At the HSE level, IrIn2 (Fm-3m) (on the lattice of IrPb2) shows a computed band-gap energy of 0.0 eV. At the r²SCAN level, Sr5Pt2Zn5 (C2/m) shows a computed band-gap energy of 0.0 eV. According to r²SCAN, Y3Al4 (Immm) has a computed band-gap energy of 0.0 eV. At the r2SCAN+rVV10 level, K7OI4 (C2/m) shows a computed band-gap energy of 0.0 eV. According to HSE, Sr2CeHfAs4 (P2/m) has a computed band-gap energy of 0.4 eV. When unstrained NbSe2 (2H, P63/mmc) is measured, the band gap is 0 eV (a metal, no gap). According to SCAN+rVV10, 2H-niobium diselenide (+1.5% shear strain between [1-100] and [0001]) has a computed band-gap energy of 0.0 eV. According to r2SCAN+rVV10, KAs2Se4 (P-1) has a computed band-gap energy of 1.3 eV. At the HSE level, HfTiNbGa (P4mm) (on the lattice of HfTiNbSn) shows a computed band-gap energy of 0.0 eV. According to HSE, In5AtBr4 (C2/m) has a computed band-gap energy of 1.1 eV. At the DD-RSH-CAM level, ordered RbCuS0.5Te0.5 (Amm2) (-1.5% uniaxial strain along [010]) shows a computed band-gap energy of 3.4 eV. At the HSE level, K2CaCuBr5 (Cmc21) shows a computed band-gap energy of 3.8 eV. According to PBEsol+D3, BeMgSe2 (I-42d) has a computed band-gap energy of 2.8 eV. According to CAM-B3LYP, HfZrMo4O16 (Pm) (+1.6% biaxial strain in the (001) plane, other dimensions held) has a computed band-gap energy of 8.1 eV. According to HSE06+D3, ZrSnTe4 (Cmc2_1) (+2.25% uniaxial strain along [010]) has a computed band-gap energy of 0.7 eV. Experimentally, BiNbO4 (Pnna) has a band gap of 3.08 eV (powder, diffuse reflectance). According to HSE, bismutocolumbite (bismuth niobate) has a computed band-gap energy of 4.3 eV. At the HSE level, C11H11ClNO5Re (Pc) shows a computed band-gap energy of 3.8 eV. According to HSE, Rh3Cd2Sb (P-3m1) (on the lattice of Rh3Zn2Sb) has a computed band-gap energy of 0.0 eV. At the r²SCAN level, Ca2CdH6 (Fm-3m) shows a computed band-gap energy of 1.0 eV. At the HSE level, Ge5Te6 (R-3m) shows a computed band-gap energy of 0.0 eV. At the r2SCAN+SOC level, the (001) surface of Sc2GeTe4 (P-1) (6.4 Å film) shows a computed band-gap energy of 0.0 eV. At the GGA-PBEsol level, BeZn3S2Te2 (Amm2) shows a computed band-gap energy of 1.0 eV. According to r2SCAN50, LiNaMoS4 (I-4) has a computed band-gap energy of 4.8 eV. At the HSE level, Ba2PrSbO6 (R-3) (remark: 4f levels left out) shows a computed band-gap energy of 5.7 eV. At the r²SCAN level, the (110) facet of GaAlNP (Pmc2_1) (12.1 Å film) shows a computed band-gap energy of 1.5 eV. At the r2SCANh level, double perovskite strontium aluminum tantalate (+3% biaxial strain in the (110) plane) shows a computed band-gap energy of 4.7 eV. At the HSE level, Rb2Ag2SnCl6 (C2/m) shows a computed band-gap energy of 3.1 eV. At the HSE level, FeH10C8O12 (P-1) shows a computed band-gap energy of 2.8 eV. At the HSE level, SrMg3Si3 (Cmcm) shows a computed band-gap energy of 0.0 eV. According to r2SCAN+rVV10, ordered Y3SbTe1.5S0.5 (C2/m) has a computed band-gap energy of 0.0 eV. At the GGA-PBEsol level, In6AlAs6Bi (R3m) shows a computed band-gap energy of 0.0 eV. At the HSE level, a random alloy of BiV0.75As0.25O4 (I4_1/a) shows a computed band-gap energy of 3.5 eV. At the HSE level, V2Te9 (C2/c) shows a computed band-gap energy of 0.8 eV.